Computed values

rocksalt TaC [Fm$\bar{3}$m] | DFT (r2SCAN) | bulk elastic modulus: 341 GPa [observed: bulk modulus 330 GPa (298 K, isothermal)]
MoTiN$_2$ [P$\bar{6}$m2] | DFT-PBEsol | bulk elastic modulus: 332 GPa
D022-Ga$_3$Ti | PET-OMAD-S (machine-learned potential) | bulk elastic modulus: 105 GPa
GaBe$_2$Ti [Fm$\bar{3}$m] | DFT (r2SCAN) | bulk elastic modulus: 115 GPa
ZnLi$_2$Si [P6$_3$/mmc] | DFT-PBE | bulk elastic modulus: 47 GPa
AuAg$_3$Te$_2$ [Pc] | r2SCAN+rVV10 | bulk elastic modulus: 33 GPa [observed: AuAg3Te2 (cubic petzite, I4132): bulk modulus 52 GPa (powder, high-pressure XRD)]
PtHfSi [F$\bar{4}$3m] | PET-OMat-S (machine-learned potential) | bulk elastic modulus: 178 GPa
NpB$_2$ [P6/mmm] | DFT (r2SCAN) | bulk elastic modulus: 160 GPa
W$_7$Ta [Im$\bar{3}$m] | EAM (force field) | bulk elastic modulus: 293 GPa
ZnTe [F$\bar{4}$3m] | DFT-PBEsol | bulk elastic modulus: 52 GPa [observed: bulk modulus 51 GPa (cubic ZnS type, mean cation polyhedral modulus, equals crystal's by symmetry)]
AgCaTeF [P4/nmm] | PET-OMAD-S (machine-learned potential) | bulk elastic modulus: 58 GPa
Li$_2$GeWO$_6$ [R3] | DFT (r2SCAN) | bulk elastic modulus: 98 GPa
Bi2ZnO6 [P42/mnm] | r2SCAN+rVV10 | bulk elastic modulus: 152 GPa
NiBaC$_2$ [P4/mmm] | r2SCAN+rVV10 | bulk elastic modulus: 67 GPa
KTaO3 [Pm-3m], at 2 GPa | DFT-PBEsol | bulk elastic modulus: 213 GPa [observed: KTaO3 (Pm-3m) at ambient pressure: bulk modulus 230 GPa]
HoRuB2 [Pnma] | DFT-PBE | bulk elastic modulus: 188 GPa
AuAgCs$_2$ [Fm$\bar{3}$m] | r2SCAN+rVV10 | bulk elastic modulus: 14 GPa
cubic SrTiO3 [Pm-3m] | DFT-PBEsol | bulk elastic modulus: 185 GPa [observed: bulk modulus 174 GPa (cubic perovskite, adiabatic)]
IrOsLuB$_2$ [Fdd2] | DFT (r2SCAN) | bulk elastic modulus: 210 GPa
NbMo [Pm-3m] | SevenNet-l3i5 (machine-learned potential) | bulk elastic modulus: 220 GPa
ReAsTe [Pmn21], no spin | DFT (r2SCAN) | bulk elastic modulus: 140 GPa
GaInLaH [P$\bar{6}$m2] | DFT (r2SCAN) | bulk elastic modulus: 67 GPa
Al$_3$Ru$_4$Si [Im$\bar{3}$m] | PET-OMAD-S (machine-learned potential) | bulk elastic modulus: 219 GPa
Pt$_3$Zn$_2$O$_8$ [R3m] | DFT (r2SCAN) | bulk elastic modulus: 82 GPa
AlRu$_2$W [Fm$\bar{3}$m] | DFT-PBEsol | bulk elastic modulus: 280 GPa
NbKO$_2$S [P4mm] | r2SCAN+rVV10 | bulk elastic modulus: 72 GPa
ScNi2P2 [I4/mmm] | DFT (r2SCAN) | bulk elastic modulus: 170 GPa
Mg3Pd [P63/mmc] | DFT (r2SCAN) | bulk elastic modulus: 63 GPa
ordered Zn$_{0.25}$Hg$_{0.75}$S [P$\bar{4}$3m] | DFT-PBEsol | bulk elastic modulus: 64 GPa
BeH$_2$ [P4$_2$/mnm] | DFT-PBEsol | bulk elastic modulus: 86 GPa
ordered Si$_{0.5}$Ge$_{0.25}$Sn$_{0.25}$ [Fmm2], -0.5% uniaxial strain along [010] | DFT-PBEsol | bulk elastic modulus: 65 GPa
ReU$_2$C$_2$ [I4/mmm], no spin | DFT (r2SCAN) | bulk elastic modulus: 209 GPa